DFT results

compound  space group  method  result  experimental value
PtScTaO₆  P4₂nm, #102  r²SCAN  shear modulus 91.6 GPa; Young's modulus 242 GPa; Poisson ratio 0.32; density 8.25 g/cm³; hydrostatic bulk modulus 225 GPa; universal anisotropy index 2.2  -
Ba₅Pt₂O₉(O₂)  C2/c, #15  r²SCAN  shear modulus 36.5 GPa; Young's modulus 96.5 GPa; Poisson ratio 0.32; density 7.40 g/cm³; hydrostatic bulk modulus 86.1 GPa; universal anisotropy index 0.35  -
Pb₃CrO₆  Cmc2₁, #36  PBEsol  shear modulus 14 GPa; Young's modulus 38 GPa  -
UPt₂Si  Cmcm, #63  r²SCAN  shear modulus 59 GPa; Young's modulus 160 GPa  -
Bi₂AlS₄Br  C2/m, #12  r2SCAN+D4  shear modulus 23 GPa; Young's modulus 56 GPa  -
Sc4Mo2Ga3C3  C2/c  r²SCAN  shear modulus 81.7 GPa; Young's modulus 204 GPa; Poisson ratio 0.25; density 5.61 g/cm³; hydrostatic bulk modulus 135 GPa; universal anisotropy index 0.01  -
half-Heusler TiPdSn  -  r²SCAN  shear modulus 53.2 GPa; Young's modulus 141 GPa; Poisson ratio 0.32; density 7.72 g/cm³; hydrostatic bulk modulus 132 GPa; universal anisotropy index 0.22  -
Ca₄NiAu₇  Pm, #6  r²SCAN  shear modulus 19 GPa; Young's modulus 52 GPa  -
Ag₃NbSe₄  P4̄3m, #215  r2SCAN+rVV10  shear modulus 10 GPa; Young's modulus 27 GPa  -
YZrRu4  F-43m  r²SCAN  shear modulus 53.2 GPa; Young's modulus 147 GPa; Poisson ratio 0.38; density 9.54 g/cm³; hydrostatic bulk modulus 205 GPa; universal anisotropy index 0.24  -
Gd₁₀Si₈O₃  P6/mmm, #191  r²SCAN  shear modulus 64.1 GPa; Young's modulus 158 GPa; Poisson ratio 0.23; density 7.21 g/cm³; hydrostatic bulk modulus 96.7 GPa; universal anisotropy index 0.17  -
α-cristobalite silica  P4₁2₁2, #92  r²SCAN  shear modulus 42.6 GPa; Young's modulus 65.3 GPa; Poisson ratio -0.23; density 2.32 g/cm³; hydrostatic bulk modulus 14.5 GPa; universal anisotropy index 1.3  shear modulus = 39.1 GPa (α-cristobalite, 298 K, Voigt-Reuss-Hill average), Young's modulus = 65 GPa (low cristobalite, 296 K), Poisson's ratio = -0.164 (Hill average of Brillouin-scattering elastic constants), density = 2.3 g/cm³ (low cristobalite, 296 K), bulk modulus = 11.5 GPa (single crystal, X-ray diffraction under pressure)